Simulation summary

We ran r²SCAN on Cu₃Pt₂Ti₄ (No. 164) and found that its atomic volume is 15.0 Å^3/atom.

When TaNb4C4 (C2/m) is calculated with r2SCAN+rVV10, the atomic volume is 12.2 Å^3/atom.

We ran r2SCAN+U on Mo₂O₁₆P₄Sr (No. 14) and found that its atomic volume is 12.8 Å^3/atom.

We ran PBEsol on Al₅Co₂Hf (No. 139) and found that its atomic volume is 14.1 Å^3/atom.

In experiments on S4SnSr2 (Ama2), the volume is 26.61 Å³/atom (diffraction). We ran r2SCAN+rVV10 on S₄SnSr₂ (No. 11) and found that its atomic volume is 26.6 Å^3/atom.

When CrCu₂ (No. 139) is calculated with PBEsol, the atomic volume is 12.3 Å^3/atom.

We ran PBEsol on LuAlTa2O8 (Cmmm) and found that its atomic volume is 11.5 Å^3/atom.

We ran PET-MAD-S 1.6+D3(BJ) (machine-learned potential) on SbSe₂ (No. 12) and found that its atomic volume is 28.0 Å^3/atom.

We ran r²SCAN on BaCrS₂ (No. 129) and found that its atomic volume is 24.4 Å^3/atom.

We ran r2SCAN+rVV10 on As₄CdIn₂Si (No. 121) and found that its atomic volume is 25.9 Å^3/atom.

We ran r²SCAN on MgOSc₂ (No. 166) and found that its atomic volume is 17.2 Å^3/atom.

We ran MACE-MPA-0 (machine-learned potential) on CoIrV (No. 194) (+0.75% biaxial strain in the (0001) plane) and found that its atomic volume is 12.7 Å^3/atom.

We ran r²SCAN on ordered Sr₀.₇₅Ca₀.₂₅Al₂ (No. 156) and found that its atomic volume is 23.1 Å^3/atom.

When HfLuZr₂ (No. 65) is calculated with PET-MAD-S 1.6 (machine-learned potential), the atomic volume is 24.1 Å^3/atom.

When ordered CaMg₀.₂₅Zn₀.₇₅ (No. 166) is calculated with r²SCAN, the atomic volume is 25.9 Å^3/atom.

We ran r²SCAN on MgTi2O2(PO4)2 (P21/c) and found that its atomic volume is 11.6 Å^3/atom.

Experimentally, C5H7N3O3 (P21/c) has a volume of 9.51 Å³/atom (120 K, diffraction). We ran r2SCAN+rVV10 on C5H7N3O3 (P21/c) and found that its atomic volume is 9.0 Å^3/atom.

When CoP₃Sr₄ (No. 11) is calculated with r²SCAN, the atomic volume is 28.1 Å^3/atom.

When As₂In₇N₃Sb₂ (No. 1) is calculated with PET-MAD-S 1.6 (machine-learned potential), the atomic volume is 23.3 Å^3/atom.

When BeCl2 (Ibam) is measured, the volume is 22.58 Å³/atom (diffraction). We ran r2SCAN-L on SiS2-type BeCl₂ and found that its atomic volume is 22.9 Å^3/atom.

Experiment gives SiV3 (Pm-3n) a volume of 13.03 Å³/atom (diffraction). We ran r²SCAN on SiV₃ (No. 121) and found that its atomic volume is 13.2 Å^3/atom.

We ran r2SCAN+rVV10 on BiNaTe₂ (No. 166) and found that its atomic volume is 32.3 Å^3/atom.

When CaGe₂Ir (No. 63) is calculated with BEEF-vdW, the atomic volume is 19.7 Å^3/atom.

When Mn5GeSi2 (Amm2) is calculated with r²SCAN, the atomic volume is 13.1 Å^3/atom.